ThNCl (space group P4/nmm), temperature: 300
functional: self-consistent phonons (a learned potential corrected by r2SCAN, on DFT's structure as the potential relaxed it when warm)
lowest static phonon frequency in the supercell at 300 K (SCPH, r2SCAN-corrected potential): 29 1/cm
SCPH static frequency of the lowest cell-doubling phonon at 300 K with an r2SCAN-corrected MLIP: 29 1/cm
static SCPH frequency of the lowest zone-center optical mode at 300 K using an r2SCAN-corrected MLIP: 91 1/cm
SCPH static frequency of the lowest Γ-point optical mode (if polar) at 300 K with an r2SCAN-corrected MLIP: 91 1/cm
σ^A (300 K, SCPH, r²SCAN-corrected MLIP, incl. zero-point motion): 0.18
V(300 K) from SCPH with an ML potential corrected to r²SCAN: 19.79 Å³/atom

tetragonal Sr₂Nb₅O₉ (space group P4/mmm), temperature: 300
functional: self-consistent phonons (a learned potential corrected by r2SCAN, on DFT's structure as the potential relaxed it when warm)
lowest static phonon frequency in the supercell at 300 K (SCPH, r2SCAN-corrected potential): 39 1/cm
SCPH static frequency of the lowest cell-doubling phonon at 300 K with an r2SCAN-corrected MLIP: 39 1/cm
static SCPH frequency of the lowest zone-center optical mode at 300 K using an r2SCAN-corrected MLIP: 71 1/cm
σ^A (300 K, SCPH, r²SCAN-corrected MLIP, incl. zero-point motion): 0.19
V(300 K) from SCPH with an ML potential corrected to r²SCAN: 13.07 Å³/atom
SCPH phonon free energy at 300 K using a machine-learned potential corrected to r2SCAN: 26.8 meV per atom
expt.: volume = 12.90 Å³/atom (293 K, diffraction)